First-principles data

Within GGA-PBEsol, W6ReMo (P2/m) (1 + 1 superlattice) is found to have a density of 18.53 g/cm³, a mean distance to the nearest neighbour of 2.709 Å, a lattice constant c of 10.30 Å, a β of the conventional cell of 95.02 °, a mean distance from Re to its 8 nearest neighbours of 2.719 Å and a mean distance from Mo to its 8 nearest neighbours of 2.724 Å.
Within r²SCAN, Zn₂GaSbN₄ (Pc, No. 7) is found to have an energy above competing phases of 25 meV/atom.
Within r²SCAN, KZrS₂ (R3̄m, No. 166) is found to have a density of 3.59 g/cm³, a cohesive energy of 4.87 eV/atom and a states at Fermi level of 0.41 per eV per atom.
Within r2SCAN+rVV10, V2O5 (C2/m) is found to have a density of 3.33 g/cm³, an energy above competing phases of 81 meV/atom and a cohesive energy of 5.86 eV/atom. Measurements on V2O5 (Pmmn) find a density of 3.357 g/cm³ and a cohesive energy of 5.68 eV per atom (atomization enthalpy at 298 K, from measured heats, thermochemical cycle).
Within HSE, CsPb₂Ta₃O₁₀ (P4/mmm, No. 123) is found to have a calculated least direct gap of 4.12 eV.
Within PBEsol, at 300 K with vibrations, Y₂Cu (Pnma, No. 62) is found to have a volume at 300 K with vibrations by PBEsol of 23.95 Å³ per atom.
Within LDA (VWN), CrVP₂(010) (Imm2, No. 44) (9.4 Å film) (remark: doubtful) is found to have a density of states within about 0.2 eV of the Fermi level of 0.835 states/eV per atom.
Within PBEsol+DMFT at 600 K with U = 9 eV, paramagnetic, MnO2 (Fd-3m) (u: 9.0, double counting: following, kelvin: 600) is found to have a paramagnet's gap by DMFT of 2.1 eV, a paramagnet's largest lasting local moment along one axis by DMFT of 3.0 μB and a largest instantaneous local moment along one axis by DMFT of 3.18 μB. Experiment gives MnO2 (β) a band gap of 0.26 eV (thermal gap from intrinsic conduction, intrinsic conductivity vs temperature).
barium bromide iodide (Pnma, No. 62) (temperature: 300) was studied in Boltzmann equation in PET-MAD, on a structure that the potential relaxed and DFT didn't, where its mean lattice thermal conductivity at 300 K by the Boltzmann equation in a learned potential equals 0.86 W/(m K), its lattice thermal conductivity in its best direction at 300 K by the Boltzmann equation in a learned potential equals 0.93 W/(m K), its lattice thermal conductivity in its worst direction at 300 K by the Boltzmann equation in a learned potential equals 0.81 W/(m K), its ratio of the best direction's lattice thermal conductivity to the worst's at 300 K by the Boltzmann equation in a learned potential equals 1.14, its mean lattice thermal conductivity with one isotope of each element at 300 K by the Boltzmann equation in a learned potential equals 0.86 W/(m K) and its mean width of the phonons, as a share of their frequency, at 300 K by the Boltzmann equation in a learned potential equals 3.1 %.
Li₂GeMn₃O₈ (Cmc2₁, No. 36) was studied in r²SCAN, where its largest spin moment on one atom equals 3.690 μB.
Within r²SCAN, CsMnBi (P4/nmm, No. 129) is found to have a density of 6.01 g/cm³, an energy above competing phases of -35 meV/atom and a cohesive energy of 2.46 eV/atom.
CsRb(BH₄)₂ (R3̄m, No. 166) was studied in r²SCAN, where its density equals 2.27 g/cm³, its energy above competing phases equals 2 meV/atom and its cohesive energy equals 3.16 eV/atom.
Within optB86b-vdW, silver(I) carbonate (Cmcm, No. 63) is found to have a net moment of 0.00 μB per atom.
LuRu (Pm3̄m, No. 221) was studied in r²SCAN, where its volume equals 18.3 Å³ per atom. Experiment gives it a volume of 18.45 Å³/atom (diffraction).
Within r²SCAN, a neutral Co vacancy in cobalt metal (Fm3̄m, No. 225) (27-atom cell, from the pure elements) is found to have a defect formation energy of 1.73 eV. In the lab, Co (fcc, Fm-3m) shows a vacancy formation energy of 1.25 eV (polycrystal, 833 to 1333 K, inferred from quenched-in internal friction, attribution to single vacancies uncertain, quenching).
Within r2SCAN+U, RuVF₈ (P1̄, No. 2) is found to have a density of 3.94 g/cm³.
A two-dimensional structure of Sb₂AsPO₈ was studied in r2SCAN+D4 (remark: doubtful), where its ionization potential equals 6.84 eV.
Within GGA-PBE, bcc elemental sodium (+2.25% shear strain between [110] and [001]) is found to have a density of states within about 0.2 eV of the Fermi level of 0.458 states/eV per atom, a mean Fermi velocity of 10.73 10⁵ m/s, a Drude plasma energy (mean over directions) of 6.051 eV, a resistivity times mean free path, ρλ (mean over directions) of 13.92 10⁻¹⁶ Ω m², an energy relative to the unstrained cell of 0.205 meV/atom and a shear stress of 0.109 GPa. Experiment gives unstrained Na (Im-3m) a plasma energy of 5.7 eV (Drude fit to optical data).
Within r²SCAN, Na₃OI (Pm3̄m, No. 221) (+2.4% biaxial strain in the (001) plane, other dimensions held) is found to have a calculated band gap of 2.36 eV.
Within r²SCAN, KNa₂Au₃Te₃ (R3̄c, No. 167) is found to have a density of 6.50 g/cm³, an energy above competing phases of 29 meV/atom and a cohesive energy of 2.87 eV/atom.
Neutral H at an interstitial site in orthorhombic lanthanum orthotantalate (24-atom cell, from the pure elements) was studied in r²SCAN (remark: doubtful: it includes the strain energy of another functional's geometry), where its defect formation energy equals 1.62 eV.
ScAg2Ga (Fm-3m) was studied in r²SCAN, where its density equals 7.82 g/cm³, its energy above competing phases equals 69 meV/atom, its cohesive energy equals 3.44 eV/atom and its states at Fermi level equals 0.35 per eV per atom.
Within a hybrid's calculation of manganese's light (HSE06 ΔSCF on r2SCAN+U's structure, scaled to measurement), orthorhombic perovskite caesium calcium iodide (ion: Mn2+) is found to have an energy of Mn²⁺'s emission of 2.21 eV.
CsTi₂ICl₄ (C2/m, No. 12) was studied in r2SCAN+U+rVV10, where its energy above competing phases equals 69 meV/atom.
Within r2SCAN's bands fitted to HSE06's (with spin-orbit coupling), KTaN₂ (I4̄2d, No. 122) (temperature: 300, bands: hse06, carriers: holes, doping: 19) is found to have a band gap of the bands used, in HSE06 with spin-orbit coupling of 3.65 eV.
Within r2SCAN+rVV10, CuCl₄ (P2₁/c, No. 14) is found to have a volume of 23.7 Å³ per atom.
Within r²SCAN, Hf₆W₂C₇ (P3̄m1, No. 164) is found to have a net moment of 0.00 μB per atom.
Fe₃Co₂ (I4/mmm, No. 139) (+2.25% biaxial strain in the (001) plane) was studied in PET-OMat-S (machine-learned potential), where its energy relative to the unstrained cell equals 8.612 meV/atom and its mean in-plane stress, positive in tension equals 5.245 GPa.
Within GGA-PBEsol, CuAu-ordered InGaSb2 (P-4m2) is found to have an elastic constant C44 of 31.06 GPa, a Poisson's ratio (Hill average) of 0.280, a Vickers hardness (empirical estimate) of 3.639 GPa, a longitudinal speed of sound in a polycrystal of 3.739 km/s, a transverse speed of sound in a polycrystal of 2.069 km/s and an elastic Debye temperature of 217.1 K.
Within GGA-PBEsol, NiSeS (P2₁/c, No. 14) is found to have a shortest distance between two atoms of 2.132 Å.
Within GGA-PBE, Zn₄S₃O (P4̄3m, No. 215) is found to have an energy of mixing from ZnS and ZnO in the F-43m structure of 68.24 meV/atom.
Within PBE+D3(BJ), a two-dimensional structure of gallium monosulfide (R3̄m, No. 166) (3 layers) is found to have a cleavage energy of 0.29 J/m².